Computed values

titanium(III) oxychloride [Pmmn, No. 59]
functional: optB86b-vdW
cell parameter a: 3.233 Å
b-axis length: 3.996 Å
lattice parameter c: 7.492 Å
measured: a = 3.361, b = 3.786, c = 8.045 Å (diffraction, on the paper's own axes)

CaCdSn intermetallic [P63mc, No. 186], fixed SrCdSn cell
functional: MACE-MPA-0 (machine-learned potential)
remark: without LO-TO splitting
highest-frequency Γ mode without LO–TO splitting: 148 1/cm

FrFe(SO4)2 [P-3, No. 147]
functional: r2SCAN+U
electron eff. mass (ab plane): 5.9 m0

AuCl5 [Cmcm]
functional: r2SCAN+rVV10
mean Bader basin volume V_Bader of Au: 21.7 Å^3
mean Bader basin volume V_Bader of Cl: 28.0 Å^3